Computed values

Task: estimate the r²SCAN result for HfZrZn3 in Cmcm.
Answer: C11 169 GPa, C12 82.1 GPa, C13 88.9 GPa, C22 215 GPa, C23 60.8 GPa and C33 217 GPa

Q: What does Eliashberg theory (on r2SCAN's linear response, with PBEsol's spin-orbit correction) give for monoclinic Ir3PtGe4 in Pm (spin-orbit: if heavy)?
A: The ξ0 (clean limit, r2SCAN + any SOC correction) is 1527 nm and the electron–phonon coupling constant times mean square phonon energy (r2SCAN, including any spin–orbit correction) is 98 meV².

Task: estimate the r2SCAN+rVV10 result for a dilute Cu dopant in rhombohedral PtTe in R-3m (remark: it replaces Pt).
Answer: enthalpy of solution at saturation 1.23 eV and volume change -1.5 Å³ per solute atom

Task: estimate the r²SCAN result for cubic Sc6Mg2N in Fm-3m.
Answer: mass density 2.90 g/cm3, signed distance to the hull of all other phases (positive above) 33 meV/atom, E_coh per atom 4.07 eV/atom and density of states at the Fermi level 0.67 per eV per atom

As measured, SnS (Pnma) has a bulk modulus of 36.6 GPa (synchrotron powder XRD under pressure).
Task: estimate the r²SCAN result for rock-salt SnS in Fm-3m.
Answer: compression modulus 58 GPa

Q: What does r²SCAN give for orthorhombic Y3Rh7P2 in Cmmm?
A: The electron occupation of the 4d subshell per yttrium atom is 2.0, the barycentre of the filled part of the Y 4d band referenced to the Fermi energy is -2.58 eV, the electron occupation of the 4d subshell per rhodium atom is 8.3, the barycentre of the filled part of the Rh 4d band referenced to the Fermi energy is -2.49 eV, the electron occupation of the 3p subshell per phosphorus atom is 3.4 and the barycentre of the filled part of the P 3p band referenced to the Fermi energy is -5.09 eV.

Task: estimate the r²SCAN result for tetragonal Ti2CoIr2AuAl2 in P-4m2.
Answer: small-sphere absorption in water over the 400–700 nm range 9.7 μm²/μm³ and small-sphere absorption in water over the 700–1350 nm range 4.9 μm²/μm³

Task: estimate the r²SCAN result for hexagonal Nb4AuAlC2 in P-6m2.
Answer: compression modulus 196 GPa

Task: estimate the r2SCAN+rVV10 result for the HfSeS/PtSSe vdW heterojunction.
Answer: E_bind 14.36 meV Å⁻², interlayer distance 3.385 Å and interfacial dipole shift 0.04 eV

Task: estimate the r²SCAN result for Pd4Au3Ge in I4/mmm.
Answer: magnitude of CQ(Ge) 16.4 MHz and highest ν_NQR(Ge) 2.73 MHz

Task: estimate the r2SCAN+U result for tetragonal MnGa2O4 in I-4.
Answer: C16 -2.9 GPa

Q: What does r²SCAN give for MoRhPt6 in C2/m?
A: The R(450 nm) is 70 %, the R(550 nm) is 74 %, the R(633 nm) is 76 % and the R(650 nm) is 76 %.

Task: estimate the DD-r2SCANH result for monoclinic K3RbGe2As4 in Cm (uniaxial [100] strain of -2%).
Answer: theoretical minimum direct band gap 2.150 eV

Experimentally, BaAg2GeS4 (I-42m) has a volume of 23.36 Å³/atom (diffraction).
Task: estimate the r2SCAN+rVV10 result for orthorhombic BaAg2GeS4 in Ama2.
Answer: volume 24 Å^3/atom

Q: What does r2SCAN+rVV10 give for monoclinic Y6Sb2Te3Se in C2/m?
A: The interband ε2 at 0.5 eV is 54, the interband ε2 at 0.75 eV is 20, the interband ε2 at 1 eV is 13, the interband ε2 at 1.25 eV is 6.2, the interband ε2 at 1.5 eV is 4.1 and the interband ε2 at 2 eV is 4.3.

Q: What does r²SCAN give for monoclinic La3MgPt in C2/m?
A: The C11 is 41.2 GPa, the C12 is 20.9 GPa, the C13 is 28.7 GPa, the C22 is 72.4 GPa, the C23 is 32.1 GPa and the C33 is 58.9 GPa.